{"compound": "pyrite-type CuSe2", "method": "DFT-r2SCAN", "net magnetic moment [μB per atom]": 0.00}
{"compound": "Ir4Co5Ni", "space_group": "P-6m2, no. 187", "method": "MS-B86bl", "net magnetic moment [μB per atom]": 1.00}
{"compound": "Ti4BTe2", "space_group": "I4/m", "method": "DFT-r2SCAN", "net magnetic moment [μB per atom]": 0.00}
{"compound": "MnTaNb2S6", "space_group": "P6322, no. 182", "method": "r2SCAN+rVV10", "net magnetic moment [μB per atom]": 0.43}
{"compound": "KMnNpO6", "space_group": "P312", "method": "DFT-r2SCAN", "net magnetic moment [μB per atom]": 0.00}
{"compound": "NdYSc2O6", "space_group": "Pmc21, no. 26", "method": "DFT-r2SCAN", "remark": "4f moments left out", "net magnetic moment [μB per atom]": 0.00}
{"compound": "BiMn3O8", "space_group": "P4332, no. 212", "method": "r2SCAN+U", "net magnetic moment [μB per atom]": 0.67}
{"compound": "CuZn3Ni36O40", "space_group": "P-1, no. 2", "method": "DFT-HSE06", "remark": "the magnetic order is undecided", "net magnetic moment [μB per atom]": 0.09}
{"compound": "Mn2CoGe", "space_group": "F-43m, no. 216", "method": "DFT (LDA)", "remark": "doubtful", "net magnetic moment [μB per atom]": 0.76, "lab value": "saturation moment per atom = 0.7475 μB (polycrystal, 5 K, SQUID)"}
{"compound": "La2TiVO6", "space_group": "P21/c, no. 14", "method": "r2SCAN+U", "net magnetic moment [μB per atom]": 0.00}
{"compound": "ordered Zr0.25Ti0.75", "space_group": "Pmmn, no. 59", "method": "DFT-r2SCAN", "net magnetic moment [μB per atom]": 0.00}
{"compound": "CoPt2Cu2Al", "space_group": "Fmm2, no. 42", "system": "at 6 GPa", "method": "EV93", "net magnetic moment [μB per atom]": 0.23}